DFT results

r²SCAN+rVV10 gives the InSe(0001) [R3m]/BiCuS₂(100) [Pnma] interface a work of separation of 0.29 J/m², a shortest distance across of 3.46 Å and an interface dipole of 0.08 eV. r2SCAN gives the (101) surface of ErFe2Ge2 (I4/mmm) (ending in Fe over Ge) a work function of 4.46 eV. r2SCAN predicts that rhombohedral AgAuCuLa (R3m, rhombohedral) has a resistivity times mean free path, ρλ (in the basal plane) of 13.70 10⁻¹⁶ Ω m² and a resistivity times mean free path, ρλ (along c) of 23.23 10⁻¹⁶ Ω m². HSE06 predicts that triclinic In₁₅La₁₅O₄₈RhTl (P1, triclinic) has a calculated band gap of 2.59 eV. r²SCAN+SOC gives tetragonal NbSTi (P4/nmm, tetragonal) a density of states within about 0.4 eV of the Fermi level of 0.589 states/eV per atom. r2SCAN predicts that monoclinic NpO₈RbS₂ (P2₁/c, monoclinic) has an energy above hull of 0.0 meV/atom, a cohesive energy of 5.01 eV/atom, a density of 4.94 g/cm³ and a formation energy with spin-orbit coupling of -2.177 eV/atom. r2SCAN gives Ba3MgO4 (P4/nmm) an energy of formation of -2.79 eV per atom. an estimate of Ce³⁺'s light (r²SCAN+U ΔSCF and a learned potential's force constants, scaled to measurement) gives trigonal BaCa₃Mg₈N₈ (P3̄m1, trigonal) an estimated energy of Ce³⁺'s 5d-4f emission of 1.65 eV. r2SCAN gives rhombohedral PtRh₃Y₂ (R3̄m, rhombohedral) a colour CIELAB (L*) of 83, a colour CIELAB (a*) of 2, a colour CIELAB (b*) of 0.00 and a colour CIELAB (C*) of 2. r2SCAN predicts that the orthorhombic InNZr₃ (001) surface (Cmcm, orthorhombic) (terminated by Zr over N) has a work function of 3.53 eV. r2SCAN predicts that K2WO3S (C2/m) has an electrons per atom (filled shells, K 3p) of 6.0, a band centre from the valence band top (filled shells, K 3p) of -12.05 eV, an electrons per atom (filled shells, W 5d) of 3.5, a band centre from the valence band top (filled shells, W 5d) of -3.86 eV, an electrons per atom (filled shells, O 2p) of 4.8 and a band centre from the valence band top (filled shells, O 2p) of -2.66 eV. r2SCAN predicts that tetragonal SnTiZn₂ (P4/mmm, tetragonal) has a permittivity at 633 nm (ε1) of 7.7 and a permittivity at 633 nm (ε2) of 21. r2SCAN gives CeRh3 (Pm-3m) a reflectance (450 nm) of 53 %, a reflectance (550 nm) of 54 %, a reflectance (633 nm) of 72 % and a reflectance (650 nm) of 73 %. r²SCAN+rVV10 gives orthorhombic F₃GaH₃N (Aem2, orthorhombic) a quadrupole coupling size (N) of 1.67 MHz and a highest NQR line (N) of 1.27 MHz. r²SCAN+D3(BJ) predicts that ZrS2 (P63mc) has a volume of 23.0 Å³ per atom. r2SCAN predicts that tetragonal Ag₂NiPd₉ (P4/mmm, tetragonal) ((001)-plane biaxial strain: -3%) (remark: doubtful: the k-mesh, or the interpolation on it, may be too coarse) has a net moment of 0.23 μB per atom. r²SCAN+U gives monoclinic NaO₁₂Pu₃Rb₄ (C2/m, monoclinic) a nearest neighbours (Pu–O) of 1.84 Å, a nearest neighbours (Na–O) of 2.45 Å and a nearest neighbours (Rb–O) of 3.05 Å. r²SCAN shifted to the HSE06 gap gives hexagonal Ba₆O₁₇Sc₂Ti₄ (P6₃/mmc, hexagonal) an onset of direct absorption at 1 per μm of 4.47 eV, a calculated onset above band gap of 0.25 eV, an onset of direct absorption at 10 per μm of 5.00 eV, a direct absorption at 589 nm of 0.00 per μm and an efficiency of an ideal solar cell 0.5 μm thick by direct absorption of 0.0 %. r2SCAN predicts that Au_Y in yttrium-oxygen glass (40 at.% Y and 60 at.% O) (Δμ_Au = 0 (fcc), Δμ_Y = 0 (hcp), EF − E_VBM = 0, site average) (remark: the same calculation in HSE06 failed its lab check; a learned potential made the glass) has a formation energy (charge +1) of 8.82 eV, a formation energy (charge 0) of 9.20 eV, a formation energy (charge -1) of 11.10 eV and a formation energy (charge -2) of 12.47 eV. r2SCAN predicts that tetragonal GeNbTi (P4/nmm, tetragonal) has a unscreened plasma energy of free electrons of 2.95 eV, a lowest plasmon of 18.68 eV, a sunlight absorbed by an opaque piece of 43 %, a daylight through a 10 nm film of 23 % and a mean interband ε2 from 800 to 2500 nm of 41. r2SCAN predicts that Ca2LaRuO6 (P-1) has a vibrational free energy (50 K) of 59 meV/atom, a vibrational free energy (100 K) of 58 meV/atom, a vibrational free energy (200 K) of 47 meV/atom, a vibrational free energy (298 K) of 29 meV/atom, a vibrational free energy (600 K) of -63 meV/atom and a vibrational free energy (1000 K) of -243 meV/atom. r2SCAN predicts that hexagonal AlNiTb (P6̄2m, hexagonal) has a field gradient Vzz (Al) of -0.99 ×10²¹ V/m², a field gradient's asymmetry (Al) of 0.49, a quadrupole coupling size (Al) of 3.50 MHz and a highest NQR line (Al) of 1.01 MHz. r2SCAN predicts that hexagonal NiP₃Ru₄ (P6₃mc, hexagonal) has a shear modulus of 93.9 GPa, a Young's modulus of 249 GPa, a Poisson ratio of 0.33, a density of 8.66 g/cm³, a hydrostatic bulk modulus of 241 GPa and a universal anisotropy index of 0.45. r²SCAN+D3(BJ)-ATM predicts that tetragonal Cd₂InKTe₄ (I4̄2m, tetragonal) has an energy of formation of -0.60 eV per atom. r2SCAN predicts that rhombohedral Cd₄KP₃ (R3̄m, rhombohedral) has a volume of 24.5 Å³ per atom. As measured, it has a volume of 24.20 Å³/atom (200 K, diffraction). r2SCAN gives orthorhombic AlBa₂MgSi₂ (Ibam, orthorhombic) a states at the Fermi level per eV per atom of its element (Ba 5d) of 1.20, a states at the Fermi level per eV per atom of its element (Al 3p) of 0.19 and a states at the Fermi level per eV per atom of its element (Si 3p) of 0.14. TPSS predicts that cubic Ni₂Se₄Si (Fd3̄m, cubic) has a density of states within about 0.4 eV of the Fermi level of 0.632 states/eV per atom. LDA gives rhombohedral Sn₂Te₆Ti (R3̄, rhombohedral) (R3̄ atomic arrangement with 67% mixed pairs) a density of states within about 0.4 eV of the Fermi level of 0.720 states/eV per atom. r²SCAN+rVV10 predicts that Tl3InCr2Se6 (C2/m) has an electrons per atom (filled shells, Tl 6s) of 1.8, a band centre from the Fermi level (filled shells, Tl 6s) of -5.44 eV, an electrons per atom (filled shells, Tl 6p) of 1.0, an electrons per atom (filled shells, In 5s) of 1.0, a band centre from the Fermi level (filled shells, In 5s) of -6.58 eV and an electrons per atom (filled shells, In 5p) of 1.6. MACE-MPA-0 (machine-learned potential) gives tetragonal CaRhSi (P4/nmm, tetragonal) a bulk modulus of 76 GPa. rev-vdW-DF2 gives trigonal MoSe₂Te₂Ti (P3m1, trigonal) ((0001)-plane biaxial strain: +0.8%) a volume of 23.8 Å³ per atom. r²SCAN+rVV10 gives the orthorhombic Ba₂FInSb₂ (110) surface (P2₁2₁2₁, orthorhombic) a surface energy of 0.67 J/m².